DFT results

r2SCAN+U predicts that CrNpF6 (C2/m) has a mean atomic volume of 16 Å³ per atom.

DFT-PBEsol gives a (100)-oriented surface of CdNa2SiSe4 (I-4) (slab thickness = 6.7 Å) an avg. NN distance r_NN of 2.454 Å, a separation of the film's two opposite outermost atomic planes of 5.923 Å and a shortest nearest-neighbor distance of 2.218 Å.

r2SCAN+rVV10 gives C12H14N2O2S4 (P2_1/c) an energy separation between the two highest valence bands of 0.00 eV.

r2SCAN+rVV10 predicts that a randomly substituted solid solution of Cd0.371Zn0.629Te (F-43m) has a mixing enthalpy of 9.1 meV atom⁻¹, a regular-solution coefficient of the mixing energy of 0.078 eV per shared site, a calculated density of 5.75 g cm⁻³ and a (V − V_Vegard)/V_Vegard of -0.3 %.

DFT-PBEsol predicts that CuRhIr2 (P4mm) has a Θ_D (elastic) of 424.2 K.

r2SCAN+rVV10 gives Rb2PaNp2Se6 (C2/m) a J_s of 0.28 T.

MACE-MPA-0+D3(BJ) (machine-learned potential) predicts that ZrSn2S2Se4 (P3m1) (-2.4% uniaxial strain along [0001]) (remark: without LO-TO splitting) has a highest optical phonon frequency at Γ of 308 cm-1.

DFT-PBEsol predicts that Co7Mn (Fm-3m) has a net magnetization of 1.5 μ_B/atom.

MN15-L gives BaSr2CdTe4 (Cmmm) an electron effective mass m* of 0.20 m0.

r2SCAN+rVV10 gives PdC10N2H10Cl6 (P-1) an elastic stiffness C11 of 16.9 GPa, an elastic stiffness C12 of 6.0 GPa, an elastic stiffness C13 of 11.3 GPa, an elastic stiffness C22 of 32.8 GPa, an elastic stiffness C23 of 13.7 GPa and an elastic stiffness C33 of 26.0 GPa.

r2SCAN+rVV10 with HSE06 band edges predicts that the MgI2(0001)/SrN2O6(111) interface has a valence band offset of MgI2 with respect to SrN2O6 of 3.19 eV and a conduction band offset of MgI2 with respect to SrN2O6 of 1.55 eV.

r2SCAN+U gives InFeF3 (I4/mcm) an electron effective mass m* of 0.44 m0.

DFT-r2SCAN predicts that Ti4GeN2 (Cmcm) (remark: metallic, and in good metals electrons carry most of the heat) has an electronic thermal conductivity κ_e at room temperature estimated using the Wiedemann-Franz law of 17 W/m·K, a Pugh's ratio B/G of 1.76, a longitudinal acoustic velocity of 7.93 km s⁻¹, a transverse sound velocity of 4.51 km s⁻¹, a mean sound speed of 5.01 km s⁻¹, a Θ_D of 646 K and a κ_min of 1.8 W/m·K.

r2SCAN+rVV10 predicts that HfSe3(001) deposited on cubic ZnS(110) has a work of separation (WoS) of 0.336 J/m², a closest atomic contact across the interface of 3.05 Å and an interface dipole of -0.760 eV.

r2SCAN+rVV10 gives Al2EuCl8 (P2/c) an average on-site IFC (Eu) of 73 N/m, an average on-site IFC (Al) of 264 N/m and an average on-site IFC (Cl) of 95 N/m.

DFT-r2SCAN predicts that yttrium selenite (Y2(SeO3)3) (P-1) has an electron effective mass m* of 2.10 m0.

PET-OMat-S (machine-learned potential) predicts that MnTi9Ge7 (P1) (mid pair) has a binding energy E_b of the defect pair (negative for attraction) of 0.144 eV.

r2SCAN+rVV10 gives SnAcTlCl6 (P4_2nm) an average Bader charge of Tl of 0.77 e, an average Bader charge of Ac of 2.27 e, an average Bader charge of Sn of 1.39 e and an average Bader charge of Cl of -0.74 e.

DFT-r2SCAN predicts that Ni3Li5N3 (P-62m) has a distance between the nearest nickel and nitrogen atoms of 1.72 Å and a distance between the nearest lithium and nitrogen atoms of 2.06 Å.

r2SCAN+U gives Fe2Sr2O5 (Ima2) an E above hull of 0.0 meV atom⁻¹ and a calculated density of 4.98 g cm⁻³.

DFT-HSE06 predicts that a neutral O interstitial in BaZnGa2Al (I-4m2) (25-atom cell) has an electronic density of states near the Fermi level (within about 0.4 eV) of 0.287 states/eV per atom.

r2SCAN+rVV10+SOC gives Sr2PtZn (R3m) a mean atomic volume of 32 Å³ per atom.

DFT-HSE06 gives PdY7S5 (Cmcm) a computed electronic band gap of 0.0 eV.

As measured, BaSnS2 (P21/c) has a volume of 28.57 Å³/atom (diffraction). PBEsol+D3 predicts that BaSnS2 (Pm) has a mean atomic volume of 27 Å³ per atom.

DFT-r2SCAN gives PdPbIO6 (C2) an E above hull of 32 meV atom⁻¹, a cohesive energy of 3.39 eV per atom, a calculated density of 6.82 g cm⁻³ and a formation energy per atom including spin-orbit coupling of -0.536 eV per atom.

r2SCAN+rVV10 gives ZnN4H8Cl2 (C2/m) a formation energy of -0.5 eV per atom.

MS0 predicts that magnesium selenate (MgSeO4) (I-4) ((001) biaxial strain, ε = +0.75%) has a computed minimum direct band gap of 4.746 eV.

DFT-r2SCAN predicts that V5Cr4 (I4/mmm) has an average Bader charge of V of 0.32 e and an average Bader charge of Cr of -0.40 e.

DFT-r2SCAN predicts that CeNi2P2 (I4/mmm) has a formation energy of -1.1 eV per atom.

r2SCAN+D3(BJ) predicts that a neutral P vacancy (site 1 of 2) in Sr8AuP5 (I-4) (28-atom cell, from the pure elements) has a defect formation energy of 3.6 eV.

MS-B86bl predicts that Ca2FeBiO6 (C2/m) (remark: not the ground state) has an electronic density of states near the Fermi level (within about 0.2 eV) of 0.204 states/eV per atom, a spin polarization near the Fermi level of 34.77 % and a maximum local spin moment of 2.726 μ_B.

DFT-r2SCAN gives CuPtFe2 (Pmmn) a first-neighbor distance r(Fe–Fe) of 2.46 Å and a distance between the nearest platinum and copper atoms of 2.58 Å.